Computed values

triclinic Ag₂Cl₈RuSr (space group P1̄) / r2SCAN+rVV10 / electron density of states mass 7.5 m_e / effective density of conduction states at 300 K 5.2e+20 per cm³ / distance to the next conduction band of its spin 0.11 eV / hole mass 8.5 m_e / hole density of states mass 9.1 m_e / effective density of valence states at 300 K 6.9e+20 per cm³
monoclinic ordered Mg₀.₅Cd₀.₅S (space group Cm) / r²SCAN / electron density of states mass 0.24 m_e / effective density of conduction states at 300 K 3e+18 per cm³ / distance to the next conduction band 1.55 eV / hole mass 1.1 m_e / hole density of states mass 1.7 m_e / effective density of valence states at 300 K 5.6e+19 per cm³
monoclinic Ac₂O₆Os (space group P2₁/c) / r²SCAN / electron density of states mass 8.9 m_e / effective density of conduction states at 300 K 6.7e+20 per cm³ / distance to the next conduction band of its spin 0.49 eV / hole mass 6.5 m_e / hole density of states mass 5.9 m_e / effective density of valence states at 300 K 3.6e+20 per cm³
tetragonal CaCl₆Cs₂Cu (space group I4/mmm) / r2SCAN+rVV10 / electron density of states mass 4.3 m_e / effective density of conduction states at 300 K 2.3e+20 per cm³ / distance to the next conduction band of its spin 4.70 eV / hole mass 6.9 m_e / hole density of states mass 8.8 m_e / effective density of valence states at 300 K 6.6e+20 per cm³
RbCdNiCl6 (space group C2) / r2SCAN+U+rVV10 / electron density of states mass 12 m_e / effective density of conduction states at 300 K 1e+21 per cm³ / distance to the next conduction band of its spin 1.77 eV / hole mass 16 m_e / hole density of states mass 15 m_e / effective density of valence states at 300 K 1.4e+21 per cm³
triclinic C₁₀H₁₅ClCuN₂O₂S (space group P1̄) / r2SCAN+rVV10 / electron density of states mass 15 m_e / effective density of conduction states at 300 K 1.5e+21 per cm³ / distance to the next conduction band of its spin 1.31 eV / hole density of states mass 14 m_e / effective density of valence states at 300 K 1.3e+21 per cm³ / distance to the next valence band of its spin 0.62 eV
tetragonal AgCdF₆Fe (space group P4₂nm) / r2SCAN+U / electron density of states mass 28 m_e / effective density of conduction states at 300 K 3.7e+21 per cm³ / distance to the next conduction band of its spin 0.00 eV / hole mass 5.5 m_e / hole density of states mass 16 m_e / effective density of valence states at 300 K 1.6e+21 per cm³
rhombohedral Ca₄MgSe₅ (space group R3̄m) / r2SCAN+rVV10 / electron density of states mass 1.1 m_e / effective density of conduction states at 300 K 2.9e+19 per cm³ / distance to the next conduction band 0.55 eV / hole mass 0.79 m_e / hole density of states mass 0.80 m_e / effective density of valence states at 300 K 1.8e+19 per cm³
tetragonal Br₅Fr₄K (space group I4/m) / r2SCAN+rVV10 / electron density of states mass 0.34 m_e / effective density of conduction states at 300 K 5e+18 per cm³ / distance to the next conduction band 1.39 eV / hole mass 4.3 m_e / hole density of states mass 11 m_e / effective density of valence states at 300 K 9e+20 per cm³
Cs2Sc2PaS6 (space group C2/m) / r2SCAN+rVV10 / electron density of states mass 1.5 m_e / effective density of conduction states at 300 K 4.4e+19 per cm³ / distance to the next conduction band of its spin 0.14 eV / distance to the conduction bottom of the other spin 0.08 eV / hole mass 37 m_e / hole density of states mass 9.4 m_e
hexagonal MoS₂ (molybdenum disulphide) (space group P6̄m2) / r2SCAN+rVV10 / electron density of states mass 3.2 m_e / effective density of conduction states at 300 K 1.4e+20 per cm³ / distance to the next conduction band 0.00 eV / hole mass 0.92 m_e / hole density of states mass 0.86 m_e / effective density of valence states at 300 K 2e+19 per cm³; vs observed: MoS2 (2H, P63/mmc): hole mass 0.8 m_e (in the basal plane, 20 K, ARPES)
rhombohedral AlC₂O₆Tl (space group R3̄) / r²SCAN / electron density of states mass 3.1 m_e / effective density of conduction states at 300 K 1.4e+20 per cm³ / distance to the next conduction band 1.36 eV / hole mass 2.1 m_e / hole density of states mass 6.2 m_e / effective density of valence states at 300 K 3.9e+20 per cm³
trigonal Br₁₄Mn₃Na₆ (space group P3) / r2SCAN+U+rVV10 / electron density of states mass 10 m_e / effective density of conduction states at 300 K 8.4e+20 per cm³ / distance to the next conduction band of its spin 0.00 eV / distance to the conduction bottom of the other spin 2.27 eV / hole mass 7.3 m_e / hole density of states mass 5.8 m_e
K4HCl3 (space group Cmmm) / r2SCAN+rVV10 / electron density of states mass 1.5 m_e / effective density of conduction states at 300 K 4.5e+19 per cm³ / distance to the next conduction band 0.63 eV / hole mass 7.3 m_e / hole density of states mass 11 m_e / effective density of valence states at 300 K 8.6e+20 per cm³
hexagonal Ba₄Cl₂Ge₃S₉ (space group P6₃) / r2SCAN+rVV10 / electron density of states mass 0.83 m_e / effective density of conduction states at 300 K 1.9e+19 per cm³ / distance to the next conduction band 0.22 eV / hole mass 8.2 m_e / hole density of states mass 12 m_e / effective density of valence states at 300 K 1.1e+21 per cm³
orthorhombic F₅Rb₂Ti (space group Immm) / r2SCAN+U / electron density of states mass 16 m_e / effective density of conduction states at 300 K 1.6e+21 per cm³ / distance to the next conduction band of its spin 0.10 eV / hole density of states mass 31 m_e / effective density of valence states at 300 K 4.3e+21 per cm³